YFe2Ge2 (I4/mmm); GGA-PBEsol (remark: doubtful); lattice parameter c: 9.918 Å [observed: a = 3.966, c = 10.43 Å (polycrystal, powder X-ray diffraction)]
WZ indium phosphide, -1.6% biaxial strain in the (10-10) plane; HSE; lattice parameter c: 6.722 Å; ρ: 4.815 g/cm^3; average nearest-neighbor distance: 2.534 Å; d_min(P–first shell): 2.534 Å; longest P–X distance (X = first-shell neighbor): 2.546 Å; ε_zz (z normal to the (10-10) plane): 1.179 % [observed: InP (P63mc): a = 4.142, c = 6.801 Å (nanostructure, X-ray diffraction); unstrained InP (cubic -43m, F-43m): density = 4787 kg/m³]